rock-salt LaS (Fm-3m, cubic)
functional: GGA-PBEsol
K0: 90 GPa
experiment: bulk modulus = 89 GPa (powder, synchrotron X-ray diffraction in a diamond anvil cell)

NaN3 (I4/mcm)
functional: r2SCAN meta-GGA
density: 2.13 g cm⁻³
ΔE vs. competing phases: 38 meV atom⁻¹
E_coh: 3.95 eV atom⁻¹
experiment: NaN3 (hexagonal, R-3m): density = 1.846 g/cm³ (293 K)